formula & symmetry & case & measured & functional & atomic volume [Å^3/atom] \\
\hline
BaZrN2 & P4/nmm & +1.5% uniaxial strain along [001] & - & HSE06 & 18.2 \\
ε-InSe & P-6m2 & +1.2% uniaxial strain along [11-20] & - & HSE06+D3 & 30.2 \\
cubic SnCu$_4$Sc & F$\bar{4}$3m & - & - & PBEsol & 14.3 \\
monoclinic Cu$_2$Na$_2$Se$_3$ & C2/m & - & - & r2SCAN & 20.6 \\
orthorhombic CuTa$_9$ & Cmmm & at 3 gigapascals & - & EAM (force field) & 17.2 \\
omega-phase titanium & - & - & Ti (P63/mmc): volume 17.64 Å³/atom (diffraction) & vdW-DF3-opt1 & 16.5 \\
CrP & P63/mmc & - & CrP (Pnma): volume 12.47 Å³/atom (diffraction) & r2SCAN & 14.6 \\
orthorhombic GaPd$_2$Ti$_2$Sb & Pmn2$_1$ & - & - & HSE06 & 18.4 \\
tetragonal Ti$_2$YN$_3$ & I4/mmm & - & - & r2SCAN & 11.3 \\
tetragonal Ba$_9$Ge$_4$O & I4/m & - & - & r²SCAN+rVV10 & 35.5 \\
NbCo4Al & F-43m & -1.5% uniaxial strain along [001] & - & SG4 & 11.7 \\
CoCu2 & P-3m1 & - & - & MEAM (force field) & 11.7 \\
tetragonal GaBa$_2$O$_4$ & I4/mmm & - & - & PBEsol & 14.9 \\
ThMn26Co27 & Pm-3m & - & - & r2SCAN & 11.8 \\
triclinic ZrTe$_8$Se$_7$O$_{32}$ & P1 & NM calculation & - & r²SCANh & 16.1 \\
monoclinic Ni$_3$HfSi$_4$ & Pm & (010) biaxial strain, ε = -3% & - & PET-OMat-S (machine-learned potential) & 13.6 \\
monoclinic CdCa$_2$IBr$_5$ & Cm & - & - & rVV10 & 32.6 \\
RaSrBr4 & R-3m & - & - & r²SCAN+D4 & 37.0 \\
cubic AgLuMg$_2$ & F$\bar{4}$3m & - & - & r2SCAN & 21.3 \\
B2 RhMn & - & - & volume 14.10 Å³/atom (diffraction) & r2SCAN & 13.8 \\
tetragonal In$_5$Ni$_2$Zr & I4/mmm & (001) biaxial strain, ε = +1% & - & AM05 & 18.5 \\
monoclinic Sn$_2$La$_4$O & P2$_1$/m & - & - & r2SCAN & 30.5 \\
Sn2AsTe & R-3m & - & - & BEEF-vdW & 29.1 \\
orthorhombic RuMg$_3$ & Pmmn & - & - & r2SCAN & 17.2 \\
CdV2O6 & Amm2 & - & CdV2O6 (C2/m): volume 12.01 Å³/atom (diffraction) & HSE06 & 17.1 \\
hexagonal PdSrAs & P6$_3$/mmc & - & - & PBEsol & 23.1 \\
orthorhombic Bi$_2$FrF$_7$ & Cmmm & - & - & r2SCAN & 19.9 \\
tetragonal Mn$_5$Si$_3$ & I4mm & - & Mn5Si3 (P63/mcm): volume 12.44 Å³/atom (diffraction) & r2SCAN & 12.0 \\
monoclinic potassium bisulfide (KHS) & P2$_1$/m & (001) biaxial strain, ε = -1.2% & - & PBEsol+D3 & 21.3 \\
tetragonal RuNiSmGe$_2$ & I$\bar{4}$m2 & at 3 gigapascals & - & PBEsol & 16.6 \\
monoclinic Fe$_8$O$_{15}$H$_6$ & C2 & - & - & r²SCAN+U+rVV10 & 9.0 \\
Ca7Zn4Ge6 & Cmmm & - & - & r2SCAN & 23.5 \\